{"compound": "orthorhombic BeGeN2", "space_group": "Pna2_1", "system": "temperature: 300", "method": "r²SCAN", "maximum directional lattice thermal conductivity at 300 K from the Boltzmann transport equation with r2SCAN [W/mK]": 68.91, "r2SCAN-BTE orientationally averaged lattice thermal conductivity at 300 K in the isotopically pure limit [W/mK]": 79.46, "relative weight of four-phonon processes in the scattering of heat-conducting phonons at 300 K (r2SCAN Boltzmann transport) [%]": 1.0, "phonon mean free path at 50% cumulative lattice thermal conductivity at 300 K (BTE, r2SCAN) [nm]": 300.7, "r2SCAN phonon thermal conductivity in the a direction at 300 K from Boltzmann transport theory [W/mK]": 65.75, "BTE-calculated b-direction phonon thermal conductivity κph at 300 K in r2SCAN [W/mK]": 68.91}
{"compound": "cubic LaCd4Ba", "space_group": "F-43m", "system": "at the lattice parameters of BaMg4La", "method": "HSE", "density of states within about 0.2 eV of the Fermi energy [states/eV per atom]": 0.660}
{"compound": "rhombohedral AuFe", "space_group": "R-3m", "system": "ferromagnetic (10-11) planes stacked antiferromagnetically", "method": "r²SCAN", "density of states within about 0.4 eV of the Fermi energy [states/eV per atom]": 0.790, "largest local magnetic moment (spin contribution) [μ_B]": 3.196, "relative energy vs. the run started from ferromagnetic order [meV per Fe atom]": 102.5, "experiment": "AuFe (P4/mmm): ordered moment = 2.5 μB (film, for Fe)"}
{"compound": "tetragonal SnBaAs2", "space_group": "I-42d", "method": "r²SCAN + spin-orbit coupling", "SOC-induced valence-band spin splitting [meV]": 0.00, "valence-band spin-splitting constant [eV Å]": 0.09, "energy separation of the spin-split conduction bands [meV]": 13}
{"compound": "Cs2MnAlTe4", "space_group": "Fddd", "method": "r²SCAN+rVV10", "E_above_hull [meV per atom]": 64, "cohesive energy per atom [eV/atom]": 3.24, "calculated density [g/cm3]": 4.63, "formation energy with SOC [eV/atom]": -0.888}
{"compound": "monoclinic CdCu2GeTe2Se2", "space_group": "C2", "system": "antisite Se on the Te sublattice, growth conditions giving the lowest defect formation energy", "method": "r²SCAN+rVV10 with HSE06 band edges", "midgap formation energy [eV]": 0.01}
{"compound": "monoclinic In4CuAg2", "space_group": "C2/m", "method": "r²SCAN+SOC", "remark": "doubtful: it includes the strain energy of another functional's geometry", "ΔEf [eV/atom]": 0.0}
{"compound": "monoclinic AuAg2NaCl8", "space_group": "P2/m", "method": "r²SCAN+rVV10", "E_above_hull [meV per atom]": 32, "cohesive energy per atom [eV/atom]": 2.60, "calculated density [g/cm3]": 3.93, "formation energy with SOC [eV/atom]": -0.794}
{"compound": "monoclinic Ta2Zr3C5", "space_group": "C2/m", "system": "substitutional Hf on the Ta site, site fraction 1/6", "method": "r²SCAN", "density of states within about 0.4 eV of the Fermi energy [states/eV per atom]": 0.228}
{"compound": "rhombohedral Ni7Ta6", "space_group": "R-3m", "method": "r²SCAN", "strain ε of the best symmetry-retaining coincidence lattice with GaN(0001) [%]": 14.2, "minimum coincidence cell area A_min on GaN(0001) for misfit up to 2% [Å²]": 61, "epitaxial strain on GaN(0001) (best simple symmetry-preserving lattice match) [%]": 14.2, "strain ε at the optimal simple lattice match with GaN(0001) [%]": 14.2}
{"compound": "monoclinic CuYSTe", "space_group": "P2_1/c", "system": "(010) slab, 11.0 Å thick layer", "method": "HSE", "computed smallest valence-to-conduction band gap at the same k-point [eV]": 1.115}
{"compound": "orthorhombic BaK4Si3O9", "space_group": "Ama2", "method": "r²SCAN shifted to the HSE06 gap", "refractive index in the long-wavelength limit": 1.59, "optical dielectric constant": 2.54, "n at 589 nm": 1.61, "long-wavelength refractive-index anisotropy": 0.006, "birefringence at 589 nm": 0.006, "Abbe number Vd": 65}